Computed values

1. LiNbO2 in P6_3/mmc, +1% biaxial strain in the (0001) plane, other dimensions held: HSE06@PBE calculated min. direct gap 2.303 eV
2. MgO in P42/mnm, on the lattice of ZnO: PBEsol calculated min. direct gap 3.450 eV; vs measured: unstrained MgO (rock-salt, Fm-3m): band gap 7.8 eV (approximate)
3. Mg2SnGeN4 in Pc: GLLB-SC calculated min. direct gap 3.446 eV
4. CaAlSiH in P3m1, on the lattice of SrAlSiH: HSE06@PBE calculated min. direct gap 1.654 eV
5. VFeBi in F-43m: AM05 calculated min. direct gap 1.015 eV
6. ordered Si0.5Ge0.5 (001) in Pmma, 5.5 Å film, hydrogen-capped: LDA calculated min. direct gap 1.752 eV
7. zinc-blende ZnS in F-43m, +0.8% biaxial strain in the (001) plane: PBEsol0 calculated min. direct gap 3.690 eV; vs measured: unstrained ZnS (cubic, F-43m): band gap 3.8 eV (single crystal)
8. Si9Ge3N16 in P1, -1.5% biaxial strain in the (100) plane, other dimensions held: WC calculated min. direct gap 4.167 eV
9. antifluorite Li2Se, +2% biaxial strain in the (111) plane, other dimensions held: PBE0 calculated min. direct gap 4.893 eV
10. cubic SrF2, at 20 GPa: HSE06+D3(BJ) calculated min. direct gap 10.32 eV
11. 2H-SiC in P63mc, +3% biaxial strain in the (0001) plane, other dimensions held: PBE calculated min. direct gap 3.603 eV; vs measured: unstrained SiC (cubic, F-43m): smallest direct gap 6.0 eV (300 K)
12. PbTiO3 in Amm2: PBE0 calculated min. direct gap 4.208 eV
13. FeSi-type RuSi in P2_13: HSEsol calculated min. direct gap 0.851 eV; vs measured: band gap 0.26 eV (electrical transport)
14. LiAlSi in F-43m, at 10 GPa: r²SCAN (remark: doubtful: the gap is so narrow that the bands may be crossed or inverted) calculated min. direct gap 1.952 eV
15. rock-salt BaSe in Fm-3m, -0.5% uniaxial strain along [110]: vdW-DF-C09 calculated min. direct gap 2.412 eV; vs measured: unstrained BaSe (NaCl type, Fm-3m): smallest direct gap 3.66 eV (single crystal, 2 K, direct gap at X point)
16. marcasite-type FeSe2 in Pnnm, -2.4% biaxial strain in the (100) plane: HSE06 calculated min. direct gap 1.993 eV
17. CdTe, +1.5% biaxial strain in the (001) plane, other dimensions held: mBJ calculated min. direct gap 1.680 eV; vs measured: unstrained CdTe (sphalerite, F-43m): band gap 1.5 eV (at Γ)
18. ordered GaTe0.5Se0.25S0.25 in P3m1: HSE06 calculated min. direct gap 1.213 eV
19. Cd2MgS3 in P3m1, +3.6% biaxial strain in the (0001) plane, other dimensions held: HSE06@PBE calculated min. direct gap 2.354 eV
20. tetragonal LiBO2: HSE06@PBE calculated min. direct gap 9.268 eV; vs measured: LiBO2 (P21/c): optical gap 7.56 eV (vacuum-UV transmission cutoff)
21. Au2S in Pn-3m, at 4 GPa: GW (G0W0 from LDA) calculated min. direct gap 2.507 eV
22. BP in P6_3/mmc, sheet, 2 layers: vdW-DF-cx calculated min. direct gap 0.360 eV; vs measured: BP (F-43m): smallest direct gap 4.25 eV (film, photo- and electroreflectance)
23. K3IO in Pm-3m: HSE06@PBE calculated min. direct gap 2.590 eV
24. AlN, +1% biaxial strain in the (0001) plane: HSE06@PBE calculated min. direct gap 5.304 eV; vs measured: unstrained AlN (P63mc): band gap 5.9 eV